Simulation summary

r²SCAN gives WLa6O12 [R-3, rhombohedral] a formation energy per atom of -3.50 eV atom⁻¹. Experimentally, WLa6O12 (phase not stated) has a formation enthalpy of -6412 kJ/mol.
r2SCAN+rVV10 gives LuRbS2 [R-3m, rhombohedral] (temperature: 600 K) a lattice thermal conductivity along the a axis within a single 100 nm grain of 2.2 W m-1 K-1, a lattice contribution to the thermal conductivity along b within one grain of size 100 nm of 2.2 W m-1 K-1 and a lattice thermal conductivity along the c axis within a single 100 nm grain of 1.2 W m-1 K-1.
HSE gives interstitial Se in Zn4SeS3 [P-43m] a 0–0 transition energy for electron capture starting from charge state +1 of 2.49 eV, an E_rel (e⁻ capture at q = +1) of 0.43 eV, an average vibrational quantum for electron capture by a centre of charge +1 of 30 meV, a lower-bound estimate of the Huang–Rhys parameter S for electron trapping in charge state +1 of 14.1, a classical barrier for electron capture by multiphonon emission at a center of charge +1 of 2.48 eV and a free-to-bound emission peak (radiative electron capture, initial q = +1) of 2.06 eV.
r²SCAN predicts that Sc2YS4 [Cmmm, orthorhombic] has a formation energy per atom of -2.21 eV atom⁻¹.
r²SCAN predicts that Sc4CoBi [C2/c] has a density of states at the Fermi level with spin-orbit coupling of 0.49 per eV per atom.
r2SCAN+rVV10 gives C13H13N3O5 [P-1, triclinic] a nearest-neighbour H–O distance of 0.97 Å, a nearest-neighbour C–H distance of 1.08 Å, a nearest-neighbour O–N distance of 1.23 Å, a shortest N–N bond length of 1.27 Å, a nearest-neighbour C–O distance of 1.33 Å and a nearest-neighbour C–N distance of 1.39 Å.
r2SCAN+rVV10 predicts that Mo6AgTe6 [C2/m, monoclinic] has a CIELAB lightness of 72, a CIELAB a* (+ red, − green) of 3, a CIE 1976 b* coordinate of -4 and a C* of 5.
GGA-PBEsol predicts that LiN3 [R-3m] (remark: without LO-TO splitting) has a maximum zone-center phonon frequency (no LO-TO splitting) of 2277 cm⁻¹. Experiment gives LiN3 (C2/m) a highest zone-centre phonon of 2092 cm⁻¹ (infrared-active asymmetric azide stretch).
r²SCAN predicts that AlAu2Cu4 [I4/mmm, tetragonal] has a small-sphere absorption in water over the 400–700 nm range of 25 μm²/μm³ and a small-sphere absorption in water over the 700–1350 nm range of 2.8 μm²/μm³.
r2SCAN+rVV10 gives Zr3IBr7 [P3m1, trigonal] a magnetisation μ0M of 0.070 T.
HSE06 with spin–orbit coupling predicts that electrons in C5H6BiCl4N [Cc] has a Seebeck coefficient at 600 K and a carrier concentration of 1e+18 cm⁻³ of -680 μV K⁻¹, a Seebeck coefficient at 600 K and a carrier concentration of 1e+19 cm⁻³ of -482 μV K⁻¹, a Seebeck coefficient at 600 K and a carrier concentration of 1e+20 cm⁻³ of -286 μV K⁻¹ and a Seebeck coefficient at 600 K and a carrier concentration of 1e+21 cm⁻³ of -95 μV K⁻¹.
r²SCAN predicts that MgAcON [Pca2_1, orthorhombic] has an oxygen electric field gradient (Vzz) of -1.46 ×10²¹ V/m², an asymmetry parameter η of the O EFG tensor of 0.41, an unsigned quadrupole coupling constant (QCC) of O of 0.905 MHz, an O NQR frequency ν_NQR (highest line) of 0.263 MHz, a nitrogen electric field gradient (Vzz) of 0.63 ×10²¹ V/m² and an asymmetry parameter η of the N EFG tensor of 0.96.
r²SCAN gives Pt2NiS4 [Fd-3m, cubic] an average Bader volume per Ni atom of 13.5 Å³, an average Bader volume per Pt atom of 15.5 Å³ and an average Bader volume per S atom of 18.3 Å³.
HISS gives NbYGe [P4/nmm, tetragonal] a computed band gap of 0.00 eV.
r2SCAN+U shifted to the HSE06 gap gives MnZnF5 [C2/c, monoclinic] a direct absorption edge (α = 1 μm⁻¹) of 4.02 eV, a computed excess of the optical onset over the energy gap of 0.16 eV, a direct absorption edge (α = 10 μm⁻¹) of 5.36 eV, a direct absorption coefficient at 589 nm of 0.00 per μm and an ideal solar cell efficiency for a 0.5 μm thick absorber with direct absorption only of 0.0 %.
r²SCAN gives TmSr2SbO6 [P2_1/c, monoclinic] (temperature: 300 K) a frequency ω at which the normalized cumulative κL of 100 nm grains reaches 50% of 73 cm⁻¹ and a frequency ω at which the normalized cumulative κL of 100 nm grains reaches 90% of 214 cm⁻¹.